With r2SCAN+rVV10, we obtain for amorphous Se83In17 (remark: a learned potential made the glass) a mass per unit volume of 4.809 g/cm3, an elastic modulus of 19.786 GPa, a CN_avg of 2.692, a mean bond distance of 2.552 Å and a formation energy of -0.170 eV atom⁻¹.
With r2SCAN+rVV10, we obtain for C3H10CaCl2N2O4 (space group P-1, #2) a C44 of 13.5 GPa, a C55 of 10.1 GPa, a C66 of 12.2 GPa, a C14 of -0.5 GPa, a C15 of 2.6 GPa and a C16 of -5.9 GPa.
With r²SCAN, we obtain for BaSr2In (space group P4mm, #99) a bulk elastic modulus of 16 GPa.
Calculations on Na5Cu5O6F2(001) surface (space group P2_1/m, #11) with r²SCAN yield a γ_surf of 0.28 J/m^2.
Calculations on a boron substitutional on silicon (BSi) in CaAl2SiO6 (space group Cc, #9) with r2SCAN with HSE06 band edges yield a spectral width of the emission at T = 300 K (e⁻ capture, initial q = 0) of 0.76 eV.
With r²SCAN, we obtain for Sn5Se7 (space group C2/m, #12) an E_f of -0.41 eV atom⁻¹.
Calculations on HgUBr6 (space group P-1) with r2SCAN+U yield an absolute value of the spin moment μ_S at the U site (SOC included) of 1.84 Bohr magnetons.
Calculations on MgAlCrO4 (space group Imma, #74) with r2SCAN+U yield an E_f of -2.98 eV atom⁻¹.
With GGA-PBEsol, we obtain for YbScBi4O8I2 (space group I4/mmm, #139) a density of states within about 0.4 eV of the Fermi energy of 0.320 states/eV per atom and a mixing energy relative to YbBi2O4I and ScBi2O4I in the P4/mmm structure of -10.01 meV per atom.
Calculations on antisite copper on the zinc sublattice (CuZn) in nowackiite (Cu6Zn3As4S12) (at the allowed chemical potentials that minimize its formation energy) with r2SCAN with HSE06 band edges (remark: further charges may be stable) yield a defect formation energy with E_F halfway between the VBM and CBM of -0.53 eV.
Calculations on Rb2IBr8 (space group P-1, #2) with r2SCAN+rVV10 yield an energy above the convex hull of 78 meV per atom, an energy of cohesion of 2.07 eV atom⁻¹, a crystal density of 3.97 g/cm3 and a formation energy with SOC of -0.716 eV atom⁻¹.
Calculations on BaGa2Te4 (space group Cccm, #66) with r2SCAN with spin–orbit coupling (remark: The undoped crystal's own electrons and holes change the coefficient by 10 μV/K or more up to 10¹⁸ per cm³ at 600 K and up to 10¹⁹ at 900 K, and the second set's often at heavier doping and lower temperature too. Those values, of which some even have their sign reversed, hang on the gap, and on giving electrons and holes the same relaxation time. r2SCAN usually makes a gap too narrow. HSE06 gives these bands a gap of 0.95 eV) yield a thermoelectric power of the undoped crystal at 300 K of -556 μV/K, a thermoelectric power of the undoped crystal at 600 K of -280 μV/K and a thermoelectric power of the undoped crystal at 900 K of -196 μV/K.
Calculations on stannite Cu2HgSiTe4 (absolute temperature 300 K) with r2SCAN+rVV10 yield an upper cut-off frequency enclosing 50% of the integrated spectral thermal conductivity κ(ω) of 21 1/cm and an upper cut-off frequency enclosing 90% of the integrated spectral thermal conductivity κ(ω) of 78 1/cm.
Calculations on La8Sb4AsTe3 (space group R-3m, #166) with r2SCAN+rVV10 yield an occupied Sb 5p band center relative to the Fermi level of -2.32 eV, an As 4s PDOS per atom integrated over occupied states of 1.5, an occupied As 4s band center relative to the Fermi level of -10.48 eV, an As 4p PDOS per atom integrated over occupied states of 3.9, an occupied As 4p band center relative to the Fermi level of -2.48 eV and a Te 5s PDOS per atom integrated over occupied states of 1.6.
With r²SCAN, we obtain for LiNbWO6 (space group P-421m) a volume per atom of 11.3 Å3/atom. Experiment gives LiNbWO6 (P-421m) a volume of 11.29 Å³/atom (diffraction).
Calculations on MgNiCrO(PO4)2 (space group Pnma, #62) with r2SCAN+U yield an energy above the convex hull of 52 meV per atom and a crystal density of 3.61 g/cm3.
Calculations on NbCuTe2 (space group P2_1/m, #11) with GGA-PBEsol yield a calculated band gap of 0.00 eV.
With r²SCAN, we obtain for K3EuV2O8 (space group P2_1/m, #11) an electron band mass of 22.00 m_e.
With r²SCAN, we obtain for HfRh4Zn2Al (space group P4/mmm) a ρ(300 K) of 7.7 uOhm cm.
Calculations on GdMgSn(112) surface (space group I4/mmm, #139) with r²SCAN yield a γ_surf of 0.87 J/m^2.
With RPA@r2SCAN, we obtain for SnMo2S5Te (space group P3m1, #156) an E_f of -0.58 eV atom⁻¹.
Calculations on AuInS2 (space group P4_2/m, #84) (+1% biaxial strain parallel to (001)) with HSE06+BSE yield a binding energy of the lowest Q = 0 exciton of 0.810 eV, a lowest bright exciton energy of 3.386 eV and a BSE refractive index at 589 nm of 2.342.
Calculations on Sc2HfC2 (space group Immm) with r²SCAN yield a wavenumber of the lowest-lying optical phonon at the Brillouin zone centre (negative if imaginary) of 124.2 1/cm.
With r²SCAN, we obtain for AuCrS2 (space group R-3m, #166) an absolute value of the spin moment μ_S at the Cr site (SOC included) of 2.74 Bohr magnetons.